DFT results

According to DFT (r2SCAN), GaPSe3S (No. 1) has a RI for light linearly polarised in the direction θ = 71° (from z), φ = −100° (from x) of 2.474, a RI for light linearly polarised in the direction θ = 83° (from z), φ = −7° (from x) of 2.514 and a RI for light linearly polarised in the direction θ = 20° (from z), φ = 104° (from x) of 2.571.

At the DFT (r2SCAN) level, ZnI2O6 (No. 4) shows a refractive index for light polarized along the b axis of 1.871, a RI for light linearly polarised in the direction θ = 72° (from z), φ = 180° (from x) of 2.008 and a RI for light linearly polarised in the direction θ = 18° (from z), φ = 0° (from x) of 2.029.

At the DFT (r2SCAN) level, SrGaSbO (P63mc) shows a refractive index n⊥ for polarisation normal to c of 3.094 and a n (E ∥ c) of 2.264.

At the DFT (r2SCAN) level, LiTcO4·3H2O (No. 186) shows a refractive index n⊥ for polarisation normal to c of 1.684 and a n (E ∥ c) of 1.615.

At the DFT (r2SCAN) level, InAlSe3 (Cmc21) shows a refractive index for light polarized along the a axis of 2.679, a refractive index for light polarized along the b axis of 2.403 and a n (E ∥ c) of 2.689.

At the DFT (r2SCAN) level, BiTeO4 (C2) shows a refractive index for light polarized along the b axis of 2.238, a n (E ∥ c) of 2.265 and a RI for light linearly polarised in the direction θ = 66° (from z), φ = 0° (from x) of 2.405.

According to DFT (r2SCAN), RbTlS2O8 (No. 155) has a refractive index n⊥ for polarisation normal to c of 1.708 and a n (E ∥ c) of 1.684.

At the DFT (r2SCAN) level, Ga5AgSe4S4 (No. 111) shows a refractive index n⊥ for polarisation normal to c of 2.510 and a n (E ∥ c) of 2.498.

According to DFT (r2SCAN), ordered Mg0.8Cd0.2S (No. 156) has a refractive index n⊥ for polarisation normal to c of 2.008 and a n (E ∥ c) of 2.019.

At the DFT (r2SCAN) level, LaCu2ScO2Se2 (P4mm) shows a refractive index n⊥ for polarisation normal to c of 2.923 and a n (E ∥ c) of 2.708.

At the r2SCAN and r2SCAN+rVV10 level, Cd3Se2S (No. 9) shows a refractive index for light polarized along the b axis of 2.484, a RI for light linearly polarised in the direction θ = 63° (from z), φ = 0° (from x) of 2.485 and a RI for light linearly polarised in the direction θ = 27° (from z), φ = 180° (from x) of 2.485.

At the DFT (r2SCAN) level, Zn3Ti2O7 (Cmc21) shows a refractive index for light polarized along the a axis of 2.374, a refractive index for light polarized along the b axis of 2.403 and a n (E ∥ c) of 2.411.

According to r2SCAN and r2SCAN+rVV10, C12H8CdN2O4S (No. 113) has a refractive index n⊥ for polarisation normal to c of 1.546 and a n (E ∥ c) of 1.968.

According to r2SCAN and r2SCAN+rVV10, BaGa4Se7 (Pc) has a refractive index for light polarized along the b axis of 2.490, a RI for light linearly polarised in the direction θ = 1° (from z), φ = 180° (from x) of 2.506 and a refractive index for light polarized along the a axis of 2.570. Experiment gives it a refractive index of 2.5641 (at 1045 nm, greatest principal value).

According to DFT (r2SCAN), Pd4Zr3Sb4 (No. 121) has a refractive index n⊥ for polarisation normal to c of 4.143 and a n (E ∥ c) of 4.118.

At the DFT (r2SCAN) level, HgP2 (Pna21) shows a refractive index for light polarized along the a axis of 3.422, a refractive index for light polarized along the b axis of 3.429 and a n (E ∥ c) of 3.390.

At the r2SCAN and r2SCAN+rVV10 level, MoWSeS3 (No. 156) shows a refractive index n⊥ for polarisation normal to c of 3.797 and a n (E ∥ c) of 2.416.

At the DFT (r2SCAN) level, MgSrBaAs2 (No. 36) shows a refractive index for light polarized along the a axis of 2.833, a refractive index for light polarized along the b axis of 2.755 and a n (E ∥ c) of 2.820.

At the DFT (r2SCAN) level, gamma-GaSe (No. 160) shows a refractive index n⊥ for polarisation normal to c of 2.726 and a n (E ∥ c) of 2.393. As measured, GaSe (phase not stated) has a refractive index of 2.85 (single crystal, at 3000 nm, in the basal plane) and a refractive index of 2.767 (at 632.8 nm, along c).